Calculated properties

According to r2SCAN+rVV10, HgPdS2 (space group C2/c) has a V/N of 24 A^3/atom.
At the DFT (PBEsol) level, HgTi4Hf2C4Cl3 (space group P-3m1) shows a V/N of 16 A^3/atom.
According to HISS, Al2Ru3W (space group P4/mmm) has a V/N of 14 A^3/atom.
According to DFT (r2SCAN), In7Ni5Ca (space group Imm2) has a V/N of 18 A^3/atom.
According to DFT (r2SCAN), Ga8AgPd2 (space group C2/m) has a V/N of 18 A^3/atom.
As measured, Au2Ca (Imma) has a volume of 21.88 Å³/atom (diffraction). According to DFT (r2SCAN), Au2Ca (space group Imma) has a V/N of 22 A^3/atom.
According to hybrid DFT (HSE06), 211 MAX phase vanadium aluminum carbide (-1% uniaxial strain along [11-20]) has a V/N of 12 A^3/atom.
At the r2SCAN+rVV10 level, Cs5Sb2I2 (space group Cmce) shows a V/N of 51 A^3/atom.
According to HSE06+D3, Te2Se (space group R3m) has a V/N of 31 A^3/atom.
At the hybrid DFT (HSE06) level, CsMgBeClF4 (space group F-43m) shows a V/N of 16 A^3/atom.
According to DFT (r2SCAN), Sr2ZnGe3 (space group Cm) (remark: doubtful: it relaxed to a cell whose proportions differ from the given one's by over 8%) has a V/N of 24 A^3/atom.
At the MACE-MPA-0 (machine-learned potential) level, Ga2CdHf (space group P4/mmm) shows a V/N of 18 A^3/atom.
In experiments on unstrained WMnSr2O6 (P21/c), the volume is 12.92 Å³/atom (diffraction). At the DFT (PBEsol) level, WMnSr2O6 (space group P2_1/c) (+2.4% biaxial strain in the (100) plane) (remark: not the ground state) shows a V/N of 13 A^3/atom.
According to DFT (r2SCAN), NaIn2I3 (space group Immm) (-4.5% biaxial strain in the (010) plane) has a V/N of 37 A^3/atom.
According to DFT (r2SCAN), Fe6Ta4HfSb5 (space group I-4) has a V/N of 17 A^3/atom.
According to DFT (r2SCAN), Hg2Sn2STe3 (space group Pmmm) has a V/N of 28 A^3/atom.
At the r2SCAN+rVV10 level, NbTaO2Br4I2 (space group Cm) (+1.6% uniaxial strain along [001]) shows a V/N of 28 A^3/atom.
According to r2SCAN+rVV10, C13H15NO (space group P-1) has a V/N of 8 A^3/atom.
According to DFT (PBEsol), CoRuHfSc (space group F-43m) has a V/N of 16 A^3/atom.
According to DFT (r2SCAN), CaIrAl2 (space group Pnma) has a V/N of 19 A^3/atom.
According to DFT (r2SCAN), Np2CeBa3O9 (space group P-3m1) has a V/N of 17 A^3/atom.
According to DFT (r2SCAN), Zn6Au5Ni (space group Immm) has a V/N of 15 A^3/atom.
At the DFT (r2SCAN) level, ErMnCo4 (space group F-43m) shows a V/N of 14 A^3/atom.
According to DFT (r2SCAN), a random alloy of BP0.892As0.108 (space group F-43m) has a V/N of 12 A^3/atom.
According to PET-MAD-S 1.6 (machine-learned potential), Ga2CuTi6 (space group P-62m) has a V/N of 16 A^3/atom.
According to DFT (r2SCAN), Pd7V (space group I4/mmm) (-1% uniaxial strain along [110]) has a V/N of 15 A^3/atom.
According to r2SCAN+rVV10, TaK3Po2Se2 (space group Fmm2) has a V/N of 36 A^3/atom.
According to DFT (r2SCAN), SrAu4ZnAl2 (space group R-3m) has a V/N of 20 A^3/atom.
At the DFT (PBEsol) level, MoW4Nb (space group C2/m) (at 4 GPa) shows a V/N of 16 A^3/atom.
When Am2O3 (Ia-3) is measured, the volume is 16.77 Å³/atom (diffraction). At the DFT (r2SCAN) level, Am2O3 (space group P-3m1) shows a V/N of 15 A^3/atom.
According to HSE06+D3, MgIn2Se4 (magnesium indium selenide) (space group R-3m) has a V/N of 26 A^3/atom.
At the DFT (r2SCAN) level, Ru4B (space group Pbcm) shows a V/N of 12 A^3/atom.